Calculated properties

Task: estimate the r2SCAN+rVV10 result for Rb4CdCl6 [R-3c].
Answer: enthalpy of formation -2.09 eV per atom
Experiment gives Rb4CdCl6 (R-3c) a formation enthalpy of -2180 kJ/mol (by solution calorimetry).